Simulation summary

[r2SCAN meta-GGA] CaYNi2Ge4 [Amm2]: compression modulus = 96 GPa
[r2SCAN+rVV10] MoCrSe2S2 [P-6m2]: compression modulus = 48 GPa
[r2SCAN meta-GGA] ZrO2 [P21/m]: compression modulus = 164 GPa; vs lab value: ZrO2 (phase not stated): bulk modulus 212 GPa
[r2SCAN meta-GGA] Cu2C5NH4SCl [Pc]: compression modulus = 27 GPa
[r2SCAN meta-GGA] Ca2Ir2Pt [Immm]: compression modulus = 119 GPa
[PET-OMAD-S (machine-learned potential)] SrLaNaSTe2 [Cmcm]: compression modulus = 36 GPa
[r2SCAN+rVV10] Au2Mg [Pnma]: compression modulus = 119 GPa
[BEEF-vdW] SnSrSe2 [R-3m]: compression modulus = 42 GPa
[r2SCAN meta-GGA] AlZn4Au3Y2 [P-4m2]: compression modulus = 101 GPa
[r2SCAN meta-GGA] Ru2MnV [P4/mmm]: compression modulus = 222 GPa
[DFT (PBEsol)] Sc3CP [Cmcm]: compression modulus = 116 GPa
[r2SCAN+rVV10] SnMg4As4 [P-43m]: compression modulus = 50 GPa
[r2SCAN meta-GGA] LaGe5 [Immm]: compression modulus = 74 GPa
[PET-OMat-S (machine-learned potential)] CoMoZr4 [I422]: compression modulus = 108 GPa
[r2SCAN meta-GGA] AlFeMo [I4mm]: compression modulus = 173 GPa
[r2SCAN meta-GGA] InAu4Cu3 [I4/mmm]: compression modulus = 141 GPa
[r2SCAN meta-GGA] CsC10 [Im-3]: compression modulus = 30 GPa
[MACE-MPA-0 (machine-learned potential)] ScKSiSe2S2 [P21]: compression modulus = 23 GPa
[r2SCAN+rVV10] Ba2SeS [Pmmn]: compression modulus = 44 GPa
[DFT (PBEsol)] OsZr2Si2 [C2/m], lattice fixed to that of Zr2FeSi2: compression modulus = 234 GPa
[r2SCAN meta-GGA] AlYGe [Cmcm]: compression modulus = 88 GPa
[r2SCAN meta-GGA] RhMn4Hf5 [P4/mmm]: compression modulus = 131 GPa
[r2SCAN meta-GGA] SnInPd4Sr2 [P-3m1]: compression modulus = 54 GPa
[r2SCAN meta-GGA] pyrite-type IrTe2: compression modulus = 121 GPa; vs lab value: bulk modulus 126 GPa (powder)
[r2SCAN+rVV10] fluorite-type Ga2Pt: compression modulus = 141 GPa
[r2SCAN meta-GGA] V4Bi3YO16 [C222]: compression modulus = 128 GPa
[r2SCAN meta-GGA] AlGaMg2 [C2/m]: compression modulus = 57 GPa
[r2SCAN+U] AgMnO3 [Im-3]: compression modulus = 192 GPa
[r2SCAN meta-GGA] MnPt2B [R3m]: compression modulus = 188 GPa
[r2SCAN meta-GGA] CuBaO2 [Cmcm]: compression modulus = 88 GPa; vs lab value: CuBaO2 (Im-3m): bulk modulus 114 GPa
[r2SCAN meta-GGA] Ag3Ti [Pmmn]: compression modulus = 107 GPa
[r2SCAN meta-GGA] Zn3Ag2Y2 [C2/m]: compression modulus = 80 GPa